Computed values

At the r²SCAN level, GeLaNi₂ (P6₃/mmc) shows a quadrupole coupling size (Ni) of 17.8 MHz, a highest NQR line (Ni) of 8.91 MHz, a field gradient Vzz (Ge) of 7.24 ×10²¹ V/m², a field gradient's asymmetry (Ge) of 0.00, a quadrupole coupling size (Ge) of 34.3 MHz and a highest NQR line (Ge) of 5.71 MHz.
According to PET-OMat-S+D3(BJ) (machine-learned potential), rhombohedral S₂W (+3% biaxial strain in the (0001) plane) has a mean lattice thermal conductivity at 300 K of 97.15 W/(m K), a lattice thermal conductivity across the c axis at 300 K of 144.3 W/(m K), a lattice thermal conductivity along the c axis at 300 K of 2.828 W/(m K) and a mean lattice thermal conductivity at 300 K with a single isotope of each element of 130.3 W/(m K). Experimentally, unstrained S2W (P63/mmc) has a thermal conductivity of 53 W/(m K) (bilayer), a thermal conductivity of 124 W/(m K) (in the basal plane, 295 K) and a thermal conductivity of 2.9 W/(m K) (along c, 295 K, frequency-domain thermoreflectance).
At the r²SCAN level, Co₈FeY₃ (R3̄m) shows a field gradient Vzz (Fe) of -3.30 ×10²¹ V/m² and a field gradient's asymmetry (Fe) of 0.00.
According to r²SCAN+rVV10, BiK₂LaS₄ (P2/m) has an electron mass (along b) of 0.21 m_e, an electron mass (at 2° from the normal to the bc plane) of 0.82 m_e and an electron mass (at 2° from c) of 2.8 m_e.
According to r²SCAN, Ba₃Nb₂O₉Zn (P3̄m1) has a rms displacement at 298 K (O, c) of 0.086 Å and a rms displacement at 298 K (O, perpendicular to c) of 0.086 Å.
At the r²SCAN level, BaRh₂Sn (P6₃/mmc) shows a unscreened plasma energy of free electrons of 4.11 eV, a least unscreened plasma energy over polarisations of 1.43 eV, a lowest plasmon of 10.46 eV, a sunlight absorbed by an opaque piece of 45 %, a daylight through a 10 nm film of 36 % and a width of hyperbolic range of 0.07 eV.
At the r²SCAN shifted to the HSE06 gap level, Li₂NaPSe₄ (I4̄2m) shows a refractive index at long wavelengths of 2.23, an electronic permittivity of 4.98, a refractive index at 589 nm of 2.35, a birefringence at long wavelengths of 0.059, a birefringence at 589 nm of 0.071 and an onset of direct absorption at 1 per μm of 3.26 eV.
At the r²SCAN level, Cr₂K₂S₆V (C2/m) shows an energy above hull of 43 meV/atom, a cohesive energy of 4.04 eV/atom and a density of 2.98 g/cm³.
At the r²SCANh level, CaGeO₃ perovskite (Pnma) shows an isotropic shear modulus of 121 GPa, an isotropic Young's modulus of 304 GPa, an isotropic Poisson's ratio of 0.257, an elastic constant C11 of 358 GPa, an elastic constant C12 of 134 GPa and an elastic constant C13 of 117 GPa. In the lab, CaGeO3 (Pnma) shows a shear modulus of 109 GPa (perovskite, isotropic aggregate value).
At the GGA-PBEsol level, Cs₂O₄Te (I4/mmm) (remark: doubtful: two programs disagree under PBEsol) shows a static dielectric constant of 22.2.
At the r²SCAN level, Cu₃TiZn₉ (C2/m) shows a net magnetic moment of 0.00 μB/atom.
At the r²SCAN with spin–orbit coupling level, AlCa₆N₅ (P6₃/mcm) (remark: The undoped crystal's own electrons and holes change the coefficient by 10 μV/K or more up to 10¹⁹ per cm³ at 900 K, and the second set's often at heavier doping and lower temperature too. Those values, of which some even have their sign reversed, hang on the gap, and on giving electrons and holes the same relaxation time. r2SCAN usually makes a gap too narrow) shows a undoped conductivity over relaxation time (a, 600 K) of 0.00092 ×10¹⁸ per Ω m s, a undoped conductivity over relaxation time (a, 900 K) of 0.036 ×10¹⁸ per Ω m s, a undoped conductivity over relaxation time (c, 600 K) of 0.0012 ×10¹⁸ per Ω m s and a undoped conductivity over relaxation time (c, 900 K) of 0.048 ×10¹⁸ per Ω m s.